First-principles data

HfCuSi2 in P4/nmm by DFT (r2SCAN) => shear modulus 94 GPa, Young's modulus 231 GPa
Lu2Si3O9 in P-62m by r2SCAN+D3 => volume 13 Å³/atom
HfSnS3 in Pnma by r2SCAN+rVV10 => density 5.52 g/cm³, energy above competing phases -12 meV/atom, cohesive energy 5.18 eV/atom; vs experimental value: density 5.578 g/cm³ (orthorhombic, calculated from X-ray cell)
CuNiO2 in C2/m by DFT (r2SCAN) => computed least direct gap 1.26 eV
CdZrF6 in R-3 by DFT (r2SCAN) => electronic permittivity 2.31
Rb2Cr3S4 in Cm by r2SCAN+rVV10 => density 3.43 g/cm³, energy above competing phases 26 meV/atom, cohesive energy 3.88 eV/atom
BaMg2Se3 in Cc by DFT-PBEsol => volume 29 Å³/atom
YO(OH) in P213 by DFT-PBE => net magnetic moment 0.0 μB/atom
Sr2GaSbO6 in I4/m by a calculation of effective masses (r2SCAN on HSE06's structure, without spin-orbit coupling) => mean hole mass 1.75 mₑ, density-of-states mass of the electrons 0.30 mₑ, electron mass in the lightest direction 0.28 mₑ, electron mass in the heaviest direction 0.32 mₑ, electrons' distance to the next band at their edge 3.88 eV, density-of-states mass of the holes 6.96 mₑ
CaAlSiH in P3m1, biaxially strained by -3% in the (0001) plane by GW (G₀W₀@PBE) => computed smallest direct gap 1.886 eV
NaSnAs in P63mc by hybrid DFT (HSE06) => computed least direct gap 1.01 eV; vs experimental value: smallest direct gap 0.76 eV (powder, diffuse reflectance)
TaMo in P4/nmm by DFT-PBE => computed band gap 0.0 eV
RbNiWCl6 in Pmma by r2SCAN+U+rVV10 => net magnetic moment 0.0 μB/atom
Ru3Sn7 in Im-3m by PBEsol, at 300 K with vibrations => volume at 300 K with vibrations by PBEsol 20.57 Å³ per atom; vs experimental value: volume 20.46 Å³/atom (293 K, diffraction)
K2Be2Ir2O9 in P-3m1 by DFT (r2SCAN) => largest atomic moment 0.77 μB, magnetisation 0.00 T
Ag2ZnP2O7 in P42/mnm by DFT (r2SCAN) => density 4.81 g/cm³, energy above competing phases 19 meV/atom, cohesive energy 4.58 eV/atom
TiTeI in P21/m by r2SCAN+rVV10 => volume 30 Å³/atom
CaMgZn in Pnma by DFT-PBE => formation energy -0.2 eV/atom
K2Te in Fm-3m by rSCAN => mean electron effective mass 0.31 m_e
Ni2MnFe (110) in P4/mmm, 7.4 Å thin film by WC => net magnetic moment 2.0 μB/atom
NbMo in P4/nmm, SL with (m, n) = (4, 4) by DFT-PBEsol => volume 16 Å³/atom
Co2Ga5Ge (001) in Pnnm by PET-MAD, on a structure that it relaxed and DFT didn't => adsorption energy of H by a learned potential, which relaxed the structure -0.51 eV
RbLuHfO4 in Pmc21 by HSEsol => computed least direct gap 5.60 eV, density 8.53 g/cm³
Ag2TeO4 in Fddd by DFT-PBE => density 5.67 g/cm³, cohesive energy 3.31 eV/atom